{"compound": "Al3PSb2", "space_group": "I-4m2", "system": "+1.12% shear strain between [001] and [100]", "method": "revPBE+D3(BJ)", "harmonic mean of the directional hole effective masses [m₀]": 0.217}
{"compound": "hexagonal LaCl3", "method": "PET-OMAD-S (machine-learned potential)", "remark": "without LO-TO splitting", "highest phonon wavenumber at q = 0 (without LO–TO splitting) [cm^-1]": 211, "experiment": "highest zone-centre phonon = 217 cm⁻¹ (Raman scattering)"}
{"compound": "Na2TeO4", "space_group": "Pbcn", "method": "DFT-r2SCAN", "mass per unit volume [g/cm3]": 4.34, "formation energy with respect to competing phases [meV/atom]": -22, "cohesive energy per atom [eV per atom]": 3.81, "experiment": "density = 4.28 g/cm³ (orthorhombic, measured density)"}
{"compound": "FeSbS", "space_group": "P21/c", "method": "DFT-r2SCAN", "total magnetic moment per atom [μB/atom]": 0.00}
{"compound": "tetragonal BaO2", "space_group": "I4/mmm", "system": "+4.5% shear strain between [110] and [001]", "method": "DFT-r2SCAN", "E_strain [meV/atom]": 3.315, "shear component of the stress tensor [GPa]": 1.403}
{"compound": "Si2GeSn", "space_group": "Pmm2", "system": "ε_biax = +2.25% in the (001) plane, all other strains zero", "method": "rev-vdW-DF2", "E_strain [meV/atom]": 10.81, "mean biaxial stress (tension positive) [GPa]": 2.932}
{"compound": "RbLi3I4", "space_group": "Pm-3m", "method": "DFT-PBEsol", "one-third of the trace of the high-frequency dielectric tensor": 3.663, "mean long-wavelength refractive index": 1.914, "n_e − n_o": 0.000}
{"compound": "La2H5", "space_group": "P63/mmc", "method": "r²SCAN+rVV10", "spin polarization P of the electric current (P < 0 for minority spin) [%]": 0.0, "root-mean-square band velocity at E_F [10⁵ m/s]": 3.57, "lowest intraband plasma frequency over all polarization directions [eV]": 1.74, "product of bulk resistivity and electron mean free path [10⁻¹⁶ Ω m²]": 31.3, "best-axis resistivity scaling figure of merit ρ_0 × λ [10⁻¹⁶ Ω m²]": 25.6, "resistivity–mean free path product along the least favorable axis [10⁻¹⁶ Ω m²]": 56.6}
{"compound": "Re2VSi2", "space_group": "I4/mmm", "method": "DFT-PBEsol", "mass per unit volume [g/cm3]": 12.12, "total DOS at the Fermi energy [per eV per atom]": 0.59}
{"compound": "Au2S", "space_group": "Pn-3m", "method": "r²SCAN+rVV10", "average volume per atom [Å^3/atom]": 24.1, "experiment": "volume = 21.09 Å³/atom (diffraction)"}
{"compound": "BaGe2", "space_group": "P6/mmm", "method": "DFT-r2SCAN", "average volume per atom [Å^3/atom]": 28.3, "experiment": "BaGe2 (I41/amd): volume = 27.76 Å³/atom (diffraction)"}
{"compound": "SrYNi2P2", "space_group": "P63/mmc", "method": "DFT-r2SCAN", "average volume per atom [Å^3/atom]": 18.3}
{"compound": "Ta2MoN3", "space_group": "P-6m2", "method": "DFT (LDA)", "average volume per atom [Å^3/atom]": 10.2}
{"compound": "KOCN", "space_group": "Pnma", "method": "DFT-r2SCAN", "highest Γ-point phonon frequency without LO–TO splitting [cm^-1]": 2301, "Raman shift of the most intense peak [cm^-1]": 128, "Raman efficiency of the most intense line above 50 cm⁻¹ [10⁻⁹ per cm and steradian]": 96.1, "combined scattering efficiency of all Raman peaks above 50 cm⁻¹ (longitudinal optical phonons omitted) [10⁻⁹ per cm and steradian]": 275.0, "integrated intensity of the strongest Raman peak relative to the total above 50 cm⁻¹ (LO modes excluded) [%]": 35}
{"compound": "SnCdNa2Te4", "space_group": "I-42m", "method": "r²SCAN+rVV10", "mass per unit volume [g/cm3]": 5.31, "formation energy with respect to competing phases [meV/atom]": 9, "cohesive energy per atom [eV per atom]": 2.77}
{"compound": "SrH", "space_group": "P-3m1", "method": "HSEsol", "mass per unit volume [g/cm3]": 2.91, "formation energy with respect to competing phases [meV/atom]": 68}
{"compound": "Mg5SeS4", "space_group": "R-3m", "method": "r²SCANh", "total magnetic moment per atom [μB/atom]": 0.00}
{"compound": "Sn2LuCsO6", "space_group": "P63/mcm", "method": "DFT-r2SCAN", "remark": "without LO-TO splitting", "highest phonon wavenumber at q = 0 (without LO–TO splitting) [cm^-1]": 552}
{"compound": "VCrFe2O6", "space_group": "R3", "method": "DFT-r2SCAN", "largest atom-resolved magnetic moment [μB]": 3.70, "magnetic polarization J [T]": 0.00, "energy by which FM order is favored over the best competing order [meV per magnetic atom]": -194.2}
{"compound": "Al2InP2As", "space_group": "P3m1", "method": "DFT-PBEsol", "harmonic mean of the directional hole effective masses [m₀]": 0.222, "arithmetic mean of the Voigt and Reuss shear moduli [GPa]": 37.66, "Hill Young's modulus E_H [GPa]": 96.64, "c11 [GPa]": 130.9, "c12 [GPa]": 48.31}
{"compound": "Fe2Cs6O5", "space_group": "Cm", "method": "r²SCAN+rVV10", "ΔH_f [eV per atom]": -1.47}
{"compound": "Ta2TiO6", "space_group": "P42/mnm", "method": "DFT-r2SCAN", "mass per unit volume [g/cm3]": 8.05, "formation energy with respect to competing phases [meV/atom]": 23, "cohesive energy per atom [eV per atom]": 7.23}
{"compound": "antifluorite K2Te", "method": "DFT-PBEsol", "longitudinal sound speed in the polycrystalline material [km/s]": 3.030, "v_t (polycrystal) [km/s]": 1.648, "θ_D^el [K]": 154.7}
{"compound": "Hf4CS", "space_group": "R3m", "method": "DFT-r2SCAN", "average volume per atom [Å^3/atom]": 17.7}
{"compound": "Zr2Mg2S5", "space_group": "P-3m1", "method": "DFT-r2SCAN", "hyperbolic bandwidth [eV]": 0.27, "CIELAB chroma C*_ab": 12, "color coordinate L*": 50, "redness (a*)": -1, "b* value": -12, "lowest plasma energy E_p over electric-field directions [eV]": 1.01}
{"compound": "PdLiNa", "space_group": "Pnma", "method": "r²SCAN, from the optical spectrum", "free-carrier plasma frequency ω_p [eV]": 2.88}
{"compound": "SnSe, doped with 10^20.4 cm⁻³ Na, grown at 700 °C with anion share 1", "method": "r²SCAN", "log10 hole carrier concentration (cm-3)": 20.53, "decimal logarithm of the compensation charge density in cm⁻³": 16.68, "log10 of the solubility limit in cm⁻³": 20.67, "dopant supersaturation [eV]": -0.115}
{"compound": "AlInO3", "space_group": "R32", "system": "constrained to the InGaO3 lattice", "method": "HSEsol", "calculated minimum direct band gap [eV]": 3.588}
{"compound": "emplectite (BiCuS2)", "method": "DFT-PBEsol", "ΔH_f [eV per atom]": -0.33, "experiment": "formation enthalpy = -138.2 kJ/mol (298 K, EMF)"}
{"compound": "LuO2H", "space_group": "Pnma", "method": "DFT-r2SCAN", "mass per unit volume [g/cm3]": 9.31, "formation energy with respect to competing phases [meV/atom]": 154, "cohesive energy per atom [eV per atom]": 5.77}
{"compound": "AuCuIn2", "space_group": "P-3m1", "system": "(10-10) surface, 7.3 Å film", "method": "PET-OMat-S (machine-learned potential)", "specific surface energy [J m-2]": 0.55}
{"compound": "ZnKSb", "space_group": "P-6m2", "method": "PET-MAD-S 1.6 (machine-learned potential)", "average volume per atom [Å^3/atom]": 31.3, "experiment": "ZnKSb (P63/mmc): volume = 31.24 Å³/atom (diffraction)"}